HSE06 hybrid DFT run on Cs3Li2UCl9 (space group P-3m1) finished: max abs(m) in U atomic spheres = 1.87 μ_B
r2SCAN+rVV10 shifted to the HSE06 gap run on C14H14CuN2O6 (space group P-1) finished: refractive index n (λ → ∞) = 1.63, high-frequency dielectric constant ε∞ = 2.66, real refractive index (589 nm) = 1.65, double refraction at long wavelengths = 0.098, optical anisotropy Δn (589 nm) = 0.101, Abbe coefficient = 38
r2SCAN meta-GGA run on fluorite-type PtAl2 (space group Fm-3m) finished: a = 5.901 angstrom, calculated density = 8.050 g cm⁻³, ⟨dNN⟩ = 2.555 angstrom, shortest center-to-vertex distance in the Pt coordination polyhedron = 2.555 angstrom, first-shell Pt bond distance (max.) = 2.555 angstrom [experiment: a = 5.912 Å (anti-CaF2 type, powder XRD with LaB6 standard), density = 7.963 g/cm³ (X-ray)]
DFT-LDA run on Zr2S2SeTe (space group P3m1), +0.5% biaxial strain parallel to (0001) finished: mean atomic volume = 23.5 A^3/atom
r2SCAN+rVV10 run on NH4Sn(HPO4)F (space group Pnma) finished: energy above hull (E_hull) = 0.0 meV atom⁻¹, atomization energy per atom = 4.24 eV atom⁻¹, calculated density = 3.22 g cm⁻³, SOC-corrected formation energy = -1.482 eV atom⁻¹
r2SCAN meta-GGA run on PtS (space group P42/m) finished: low-frequency dielectric constant = 16.6
HSE06 hybrid DFT run on NaP, (001) surface slab, approximately 10 Å thick, with Li on the outermost Na sites finished: theoretical Eg^dir = 2.111 eV
r2SCAN meta-GGA run on Mg3Pd4Pt3P2 (space group Cmmm) finished: real dielectric function ε1(633 nm) = -8.3, imaginary part of the relative permittivity at 633 nm = 23
r2SCAN meta-GGA run on Fe3Co (space group Cmcm), (110) slab, FeCo-terminated, with 2 Fe beneath finished: E_surf = 2.86 J/m2
r2SCAN+rVV10 run on TlCuMnTe2 (space group I-4m2) finished: energy above hull (E_hull) = 0.0 meV atom⁻¹, atomization energy per atom = 3.36 eV atom⁻¹, calculated density = 7.33 g cm⁻³, SOC-corrected formation energy = -0.337 eV atom⁻¹
r2SCAN meta-GGA run on Ba3Lu2O7 (space group I4/mmm) finished: bulk modulus B = 102 GPa
r2SCAN meta-GGA run on LaSbO4 (space group C2/c) finished: rms vibrational amplitude of lanthanum along a single axis at T = 0 K = 0.032 angstrom, rms vibrational amplitude of antimony along a single axis at T = 0 K = 0.030 angstrom, rms vibrational amplitude of oxygen along a single axis at T = 0 K = 0.056 angstrom